Computed values

With r2SCAN, we obtain for electron self-trapping in Bi6ZnO7(PO4)2 [C2] (remark: no self-trapped carrier was found) a trapping energy of 0.00 eV.
Calculations on La5Rh2In [I4/mcm] with r2SCAN yield a 5s-projected electron count per In site in the occupied bands of 1.2, an EF-referenced center of mass of the occupied In 5s partial DOS of -5.38 eV, a 5p-projected electron count per In site in the occupied bands of 2.3 and an EF-referenced center of mass of the occupied In 5p partial DOS of -1.15 eV.
Calculations on 1T-VTe2 [P-3m1] (+0.5% uniaxial strain along [0001]) with PBEsol+DMFT yield a maximum dynamically screened moment of a d shell in the paramagnetic state of 0.948 μ_B, a largest instantaneous d-shell moment m_inst of 2.123 μ_B and a quasiparticle mass renormalization of 1.912.
With r2SCAN, we obtain for Sr3Ag7Ga2 [R-3m] a Fermi-level DOS projected onto Sr 4d orbitals (per eV per Sr atom) of 0.88, a Fermi-level DOS projected onto Ag 4d orbitals (per eV per Ag atom) of 0.063, a Fermi-level DOS projected onto Ga 4s orbitals (per eV per Ga atom) of 0.092 and a Fermi-level DOS projected onto Ga 4p orbitals (per eV per Ga atom) of 0.51.
With r2SCAN, we obtain for Ba3AgZn [C2/m] a maximum ρλ over the transport axes of 85.9 ×10⁻¹⁶ Ω m² and a current spin polarization of -10 %.
Calculations on holes in Sr2ZrGeO6 [Fm-3m] with r²SCAN+SOC yield an absolute Seebeck coefficient S(T = 600 K) at doping level N = 1e+18 cm⁻³ of 804 uV/K, an absolute Seebeck coefficient S(T = 600 K) at doping level N = 1e+19 cm⁻³ of 606 uV/K, an absolute Seebeck coefficient S(T = 600 K) at doping level N = 1e+20 cm⁻³ of 408 uV/K and an absolute Seebeck coefficient S(T = 600 K) at doping level N = 1e+21 cm⁻³ of 214 uV/K.
Calculations on LiAgSc2Se4 [P2/m] with r2SCAN yield a calculated VBM–CBM gap of 1.24 eV.
With r²SCAN+U, we obtain for CaV(BO3)2 [P-1] (for T = 600 K) a phononic part of the thermal conductivity for heat flow along the crystallographic a axis of 5.4 W/m·K, a lattice thermal conductivity along the b axis of 5.5 W/m·K and a lattice thermal conductivity along the c axis of 3.4 W/m·K.
With r²SCAN's bands with HSE06's correction to the gap (with spin-orbit coupling), we obtain for CaGa2O4 [P21/m] (temperature: 300, carriers: electrons, doping: 19) a calculated band gap in the presence of spin-orbit coupling of 5.07 eV.
With HSE06, we obtain for Sr2Cu(PO4)2 (310) [C2/m] (terminated by 2 O, with O beneath, from the bulk band edges) an E_vac − E_VBM of 8.09 eV.
Calculations on LaNb6Sn6 [P6/mmm] with r2SCAN yield a G of 81.0 GPa, a Young's modulus of elasticity of 200 GPa, a Poisson coefficient of 0.23, a calculated density of 8.27 g/cm3, a bulk modulus of elasticity of 125 GPa and a universal anisotropic index of 0.01.
With r2SCAN, we obtain for Ag2Au3Zn8 [C2/m] a free-carrier plasma frequency of 6.86 eV, a Fermi velocity vF (rms) of 11.2 ×10⁵ m/s, a resistivity–mean free path product (ρλ) of 12.5 ×10⁻¹⁶ Ω m², a lowest free-carrier plasma energy of 5.77 eV, a maximum Drude plasma frequency of 7.78 eV and a ρ × λ (best axis) of 9.76 ×10⁻¹⁶ Ω m².
Calculations on ordered Cd0.2Hg0.8Se0.6Te0.4 (100) [Imm2] (8.9 Å slab) with r2SCAN yield a calculated VBM–CBM gap of 0.84 eV.
With PBEsol, we obtain for SrGeO3 [Pm-3m] an electronic DOS in a window of about ±0.4 eV centered on the Fermi energy of 0.089 states/eV per atom.
With HSE06+SOC, we obtain for electrons as charge carriers in In2TeSe2 [I4_1md] an absolute Seebeck coefficient S(T = 600 K) at doping level N = 1e+18 cm⁻³ of -380 uV/K, an absolute Seebeck coefficient S(T = 600 K) at doping level N = 1e+19 cm⁻³ of -193 uV/K and an absolute Seebeck coefficient S(T = 600 K) at doping level N = 1e+20 cm⁻³ of -70 uV/K.
Calculations on Sr2BiSbO6 [R-3] with PBEsol+U+D3(BJ) yield a minimum optical phonon frequency ω_min at the Γ point (imaginary modes negative) of 70.91 cm⁻¹.
With r2SCAN, we obtain for Hf2ZrIn4 [P4/mbm] a calculated density of 9.235 g/cm3, a mean NN distance of 3.043 Å, a unit-cell parameter a of 10.21 Å, a unit-cell edge length c of 3.129 Å, a mean bond length at the Hf site for 10-fold coordination of 3.092 Å and a mean bond length at the Zr site for 10-fold coordination of 3.132 Å.
Calculations on LuScMn4C4 [F222] with r²SCAN+rVV10 (remark: doubtful: the cell and its end members may not have kept one structure) yield a formation energy referenced to the Fddd phases of ScMn2C2 and LuMn2C2 of 2.362 meV atom⁻¹.
Calculations on SrAg2Ga6 [Immm] with r2SCAN yield a nearest-neighbour Ga–Ga distance of 2.50 Å, a shortest Ag–Ga bond length of 2.62 Å and a shortest Sr–Ga bond length of 3.24 Å.
Calculations on Sc3SbTe3 [I4_132] with r2SCAN yield a magnetic moment per atom of 0.00 μB/atom.
With PBEsol, we obtain for ZnIn2HfO6 [R3] (fixed ZnIn2GeO6 cell) a minimum optical phonon frequency ω_min at the Γ point (imaginary modes negative) of 123.9 cm⁻¹, an orientationally averaged electronic relative permittivity εr,∞ of 4.767, an isotropically averaged refractive index n(λ → ∞) of 2.183 and a birefringence Δn (ne − no) of -0.091.
In experiments on B4C (alloy, R-3m), the highest zone-centre phonon is 1590 cm⁻¹ (infrared spectroscopy). Calculations on rhombohedral boron carbide with r2SCAN (remark: without LO-TO splitting) yield a highest optical phonon frequency at Γ of 1726 cm⁻¹.
With r²SCAN+SOC, we obtain for electrons as charge carriers in BaZn(CO3)2 [R-3] a maximum power factor divided by relaxation time at room temperature of 4.1 ×10¹⁰ W/(m K² s), a maximum power factor divided by relaxation time at 600 K of 12 ×10¹⁰ W/(m K² s) and a maximum power factor divided by relaxation time at 900 K of 21 ×10¹⁰ W/(m K² s).
In experiments on Ba2As (I4/mmm), the volume is 38.07 Å³/atom (diffraction). With r²SCAN+rVV10, we obtain for Ba2As [Cmc2_1] a volume per atom of 41.1 Å3/atom.
Calculations on Li on Sr's site in Sr3Ge2B6O16 [P-1] (site 1a at 0 0 0, in the growth that favours it most) with r²SCAN with HSE06 band edges (remark: further charges may be stable) yield a formation energy with the Fermi level at midgap of 0.62 eV.
Calculations on Ag(Mg) in CaMgGa2 [P4/mmm] (1 of 8 replaced) with optPBE-vdW (remark: doubtful: it includes the strain energy of another functional's geometry) yield a substitution energy E_sub of 0.52 eV.
Calculations on Ti2MnB2 [P4/mbm] with r2SCAN yield a G of 196 GPa, a Young's modulus of elasticity of 462 GPa, a Poisson coefficient of 0.18, a calculated density of 5.54 g/cm3, a bulk modulus of elasticity of 238 GPa and a universal anisotropic index of 0.08.
Calculations on ordered Ge0.25Si0.75 [P3m1] with SevenNet-l3i5 (machine-learned potential) yield a minimum optical phonon frequency ω_min at the Γ point (imaginary modes negative) of 51.03 cm⁻¹.
With r2SCAN, we obtain for Ca2MgPt3Ga4 [P-4m2] a G of 21.9 GPa, a Young's modulus of elasticity of 61.1 GPa, a Poisson coefficient of 0.39, a calculated density of 8.37 g/cm3, a bulk modulus of elasticity of 92.3 GPa and a universal anisotropic index of 3.1.
Calculations on glassy 60SnO2-24MgO-16GeO2 (mol%) with r²SCAN+rVV10 (remark: a learned potential made the glass; this method failed its lab check; its conductivities tend to be low) yield a kAF (T = 100 K) of 0.426 W/m·K, a kAF (T = 150 K) of 0.584 W/m·K, a kAF (T = 200 K) of 0.693 W/m·K, a kAF (T = 250 K) of 0.770 W/m·K, a kAF (T = 400 K) of 0.890 W/m·K and a kAF (T = 500 K) of 0.927 W/m·K.
Calculations on CuZnCr4S8 [F-43m] (for T = 300 K) with r2SCAN yield a median MFP of heat-carrying phonons of 170 nm, a median vg (heat carriers) of 3.0 km s⁻¹ and a median lifetime of heat-carrying phonons of 52 ps.
Calculations on RbMgZnCl5 [C2/c] with HSE06 yield a calculated direct band gap of 5.99 eV and a calculated band gap in the presence of spin-orbit coupling of 5.97 eV.